Computed values

formula	symmetry	system	functional	remark	result	measured
monoclinic Ca2FeNb2O8	#15	-	r2SCAN+U	-	volume 12.4 Å³/atom	-
hexagonal PrAgPb (0001)	#186	top layer a half-occupied layer of Pr, then Ag	r²SCAN	-	work function 2.24 eV	-
monoclinic Ba4PdAu2	#12	-	r²SCAN	-	colour CIELAB (L*) 76; colour CIELAB (a*) -6; colour CIELAB (b*) 31; colour CIELAB (C*) 32	-
gamma-Ti3O5	-	-	GGA-PBEsol	-	volume 10.5 Å³/atom	volume = 10.68 Å³/atom (300 K, diffraction)
orthorhombic GeO	#19	-	r²SCAN	-	mean longitudinal polar phonon 66 meV	-
ZrS3/ZrNCl van der Waals heterostructure	-	-	r2SCAN+rVV10 with HSE06 band edges	this method failed a lab check: barrier for holes	hole barrier from the lower sheet into the upper -0.777 eV	-
trigonal LuAlWO6	#149	-	GGA-PBEsol	-	bulk modulus 172 GPa	-
Nb2Rh9Pd	P4/mmm	-	r²SCAN	-	plasma frequency 4.98 eV; rms Fermi velocity 4.18 ×10⁵ m/s; resistivity times mean free path 9.09 ×10⁻¹⁶ Ω m²; lowest plasma frequency 4.08 eV; highest plasma frequency 5.37 eV; resistivity times mean free path along best axis 7.87 ×10⁻¹⁶ Ω m²	-
monoclinic NH4Sn(SO4)F	#14	-	r2SCAN+rVV10	-	electron effective mass 1.10 m_e	-
orthorhombic YBO3 (110)	#63	top layer O, then B and Y2BO5, from the bulk band edges	HSE	-	surface ionization energy 7.21 eV	-
monoclinic RbBa2(N3)5	#13	-	r²SCAN	-	rms displacement along one axis at 298 K (Rb) 0.161 Å; rms displacement along one axis at 298 K (Ba) 0.117 Å; rms displacement along one axis at 298 K (N) 0.153 Å	-
orthorhombic Ba2TiS4	#62	missing S atom (v_S), 8d site (0.17, 0.51, 0.65), growth conditions most favorable to the defect	r2SCAN+rVV10 with HSE06 band edges	further charges may be stable; From another starting structure this defect rearranged the whole cell, so a lower form exists, its energies are upper limits, and its levels may be wrong	formation energy with Fermi level at valence band top (charge +2) -0.69 eV; formation energy with Fermi level at valence band top (charge +1) 0.05 eV; formation energy with Fermi level at valence band top (charge 0) 2.59 eV	-
Co0.5Rh1.5Si	#62	random substitutional alloy	r²SCAN	-	mixing energy 11.7 meV/atom; interaction parameter 0.094 eV per shared site; net spin moment 0.26 μB/atom; density 9.24 g/cm³; volume above Vegard's law 2.2 %	-
R-3 CaSnO3(0001) on I4/mmm K2HgO2(001)	-	-	r2SCAN+rVV10 with HSE06 band edges	-	valence offset (film less substrate) -0.402 eV; conduction offset (film less substrate) 1.11 eV	-
orthorhombic YAlB4	#55	-	r²SCAN	-	interband ε2 (3 eV) 11; interband ε2 (5 eV) 9.3	-
tetragonal CuAl2S4	#121	-	r²SCAN	-	magnetisation 0.082 T; spin polarisation at Fermi level -89 %	-
melilite-type Ca2ZnGe2O7	-	-	r²SCAN	-	electrons per atom (filled shells, O 2p) 5.2; band centre from the valence band top (filled shells, O 2p) -2.14 eV	-
orthorhombic CaMg3O4	#65	-	HSE	-	computed smallest direct gap 5.766 eV	-
monoclinic Rb3Sr2NpO6	#12	-	r²SCAN	-	effective density of valence states at 300 K 8.5e+20 per cm³; distance to the next valence band of its spin 0.50 eV; distance to the valence top of the other spin 2.09 eV	-
trigonal NbIr2Cu3Al2	#156	-	GGA-PBEsol	-	formation energy -0.24 eV/atom	-
tetragonal Y5Au4Al (101)	#123	13.9 Å thick film	GGA-PBEsol	-	density of states within about 0.2 eV of the Fermi level 0.766 states/eV per atom	-
orthorhombic Cd2BeSeTe2	#44	-	r²SCAN	-	electron effective mass 0.14 m_e	-
o-HfO2	#29	at a pressure of 2.5 GPa	PET-OMAD-S+D3(BJ) (machine-learned potential)	-	mean lattice thermal conductivity at 300 K 12.89 W/(m K); mean lattice thermal conductivity at 300 K with a single isotope of each element 12.94 W/(m K)	HfO2 (phase not stated) at ambient pressure: thermal conductivity = 1.14 W/(m K) (298 to 698 K)
chalcopyrite MgSnAs2	-	-	r²SCAN	-	lattice thermal conductivity along a at 300 K by the Boltzmann equation in r2SCAN 13.71 W/(m K); lattice thermal conductivity along b at 300 K by the Boltzmann equation in r2SCAN 13.71 W/(m K); lattice thermal conductivity along c at 300 K by the Boltzmann equation in r2SCAN 14.44 W/(m K); free path beyond which half of the heat is carried at 300 K by the Boltzmann equation in r2SCAN 292.4 nm; mean lattice thermal conductivity with one isotope of each element at 300 K by the Boltzmann equation in r2SCAN 14.23 W/(m K); share of the heat-carrying phonons' scattering that is by four-phonon collisions at 300 K by the Boltzmann equation in r2SCAN 10.0 %	-
monoclinic AgCuTiTe3	#12	-	HSE06 + spin-orbit coupling	-	undoped Seebeck coefficient (best conducting, 300 K) 138 μV/K; undoped Seebeck coefficient (best conducting, 600 K) -4 μV/K; undoped Seebeck coefficient (best conducting, 900 K) 1 μV/K; undoped Seebeck coefficient (second, 300 K) 543 μV/K; undoped Seebeck coefficient (second, 600 K) 258 μV/K; undoped Seebeck coefficient (second, 900 K) 163 μV/K	-
rhombohedral CrMnFe6	#166	-	r²SCAN	-	field gradient Vzz (Cr) -0.19 ×10²¹ V/m²; field gradient's asymmetry (Cr) 0.00; quadrupole coupling size (Cr) 0.704 MHz; highest NQR line (Cr) 0.352 MHz; field gradient Vzz (Mn) -1.62 ×10²¹ V/m²; field gradient's asymmetry (Mn) 0.00	-
orthorhombic NaNiUSe3	#63	-	r²SCAN	-	electrons per atom (filled shells, Ni 3d) 8.7; band centre from the Fermi level (filled shells, Ni 3d) -1.72 eV; electrons per atom (filled shells, U 6d) 2.6; electrons per atom (filled shells, U 5f) 3.0; band centre from the Fermi level (filled shells, U 5f) -0.75 eV; electrons per atom (filled shells, Se 4p) 4.5	-
monoclinic ordered Mg0.5Cd0.5O	#8	-	r²SCAN	signs depend on the cell's orientation	Pockels coefficient (r42) 3.00 pm/V; Pockels coefficient (r23) 2.98 pm/V; Pockels coefficient (r11) -2.59 pm/V; Pockels coefficient (r31) 1.79 pm/V; Pockels coefficient (r53) 1.66 pm/V; Pockels coefficient (r21) 0.88 pm/V	-
thortveitite-type Sc2Ge2O7	C2/m	-0.75% biaxial strain in the (100) plane	HSE	-	lowest optical phonon at the zone centre (negative if imaginary) 50.53 cm⁻¹	-
amorphous Tm2O3 on monolayer WS2	-	-	r2SCAN with hybrid band edges	a learned potential made the glass; this method failed its lab check; 4f levels left out	electron barrier 2.866 eV	-
triclinic Fe3As2O8	#2	-	HSE	-	volume 12.9 Å³/atom	-
rhombohedral Ca2MnI6	#148	-	r2SCAN+U+rVV10	-	volume 38.1 Å³/atom	-